According to DFT (PBE), Y(AsF6)F2 (P2/m, monoclinic) has a volume of 20.4 Å³ per atom.
According to DFT (PBE), Li2CaGe2 (I4/mmm, tetragonal) (wavelength: 633, thickness: 10) has a least plasma energy over polarisations of 3.01 eV, an energy of the lowest plasmon of 13.08 eV, a plasmonic quality −ε1/ε2 at 633 nm of 0.00, a lightness L* of 76 and a width of the hyperbolic range of photon energy of 0.00 eV.
According to PBE0, Li2GeO3 (C2/m, monoclinic) has a theoretical least direct gap of 7.45 eV and a density of 4.46 g/cm³. Experiment gives Li2GeO3 (Cmc21) an optical gap of 6.0 eV and a density of 3.53 g/cm³ (294 K).
At the DFT (PBEsol) level, TiMoCu2 (P4mm, tetragonal) (remark: without LO-TO splitting) shows a highest zone-center phonon of 245 cm⁻¹.